With HSE12, we obtain for orthorhombic TiZr<sub>2</sub>C<sub>2</sub> [Immm, #71] (ε<sub>biax</sub> = +2% in the (001) plane) a volume of 14.6 Å3/atom.
With PET-OMAD-S (machine-learned potential), we obtain for hexagonal Ti<sub>2</sub>VC<sub>2</sub>Si [P6<sub>3</sub>mc, #186] a volume of 11.2 Å3/atom.
Calculations on Cu3GeTa2NbO11 [C2221] with r²SCAN+U yield a volume of 11.2 Å3/atom.
With r²SCAN, we obtain for tetragonal NiCo<sub>2</sub>Ge<sub>2</sub> [P4/mbm, #127] a volume of 11.9 Å3/atom.
Calculations on tetragonal SrCd<sub>4</sub>Ge<sub>3</sub> [P4/mmm, #123] with r²SCAN+D3(BJ) yield a volume of 23.2 Å3/atom.
With HSE06, we obtain for monoclinic SrTiF<sub>5</sub> [C2/c, #15] a volume of 16.7 Å3/atom.
With WC, we obtain for hcp Ru [P6<sub>3</sub>/mmc, #194] (uniaxial strain ∥ [11-20]: -0.75%) a volume of 13.4 Å3/atom. Experimentally, unstrained Ru (P63/mmc) has a volume of 13.55 Å³/atom (diffraction).
With PBEsol, we obtain for rhombohedral MgCd<sub>4</sub>Se<sub>5</sub> [R3m, #160] (ε<sub>biax</sub> = +2.4% in the (0001) plane) a volume of 28.5 Å3/atom.
With r²SCAN+rVV10, we obtain for monoclinic Rb<sub>6</sub>HBr<sub>3</sub>F<sub>2</sub> [C2/m, #12] a volume of 30.6 Å3/atom.
With vdW-DF3-opt2, we obtain for trigonal HfSn<sub>2</sub>Te<sub>6</sub> [P-3m1, #164] a volume of 31.4 Å3/atom.
With PET-OMat-S (machine-learned potential), we obtain for orthorhombic Ru<sub>4</sub>Al<sub>3</sub>Ge [Pmmm, #47] a volume of 13.6 Å3/atom.
Calculations on hexagonal V<sub>4</sub>WS<sub>8</sub> [P6<sub>3</sub>/mmc, #194] with r²SCAN yield a volume of 16.5 Å3/atom.
With r²SCAN, we obtain for trigonal YGaTeO<sub>6</sub> [P-31c, #163] a volume of 12.2 Å3/atom.
Calculations on C13H11N7O3 [P2/c] with r²SCAN+rVV10 yield a volume of 9.8 Å3/atom.
Calculations on trigonal Ba<sub>3</sub>PdTe<sub>2</sub>O<sub>9</sub> [P-3m1, #164] with r²SCAN yield a volume of 14.8 Å3/atom.
With GFN1-xTB (tight binding), we obtain for In2Ga2P3Sb [Cm] (-1.5% biaxial strain in the (010) plane) a volume of 24.8 Å3/atom.
Calculations on C5H7N3O2S [P21/c] with r²SCAN+rVV10 yield a volume of 9.8 Å3/atom. Experiment gives it a volume of 10.54 Å³/atom (291 K, diffraction).
Calculations on rhombohedral InGa<sub>4</sub>As<sub>2</sub>Sb<sub>3</sub> [R3m, #160] (uniaxial strain ∥ [0001]: -1.5%) with r²SCAN yield a volume of 27.3 Å3/atom.
Calculations on trigonal Na<sub>2</sub>RhO<sub>2</sub>F [P-3m1, #164] with r²SCAN yield a volume of 11.1 Å3/atom.
Calculations on tetragonal FeGa<sub>2</sub>Te<sub>4</sub> [P-42m, #111] (uniaxial strain ∥ [001]: -3.6%) with HISS (remark: not the ground state) yield a volume of 30.3 Å3/atom.
Calculations on cubic TiVW<sub>2</sub> [Fm-3m, #225] with r²SCAN yield a volume of 15.1 Å3/atom.
With r²SCAN+rVV10, we obtain for Hg3ZnTe4 [I-42m] a volume of 32.9 Å3/atom.
With r²SCAN+SOC, we obtain for trigonal CaSn<sub>2</sub>S<sub>3</sub> [P-3m1, #164] a volume of 24.4 Å3/atom.
Calculations on Rh3Sn2 [P-3m1] with r²SCAN yield a volume of 17.8 Å3/atom.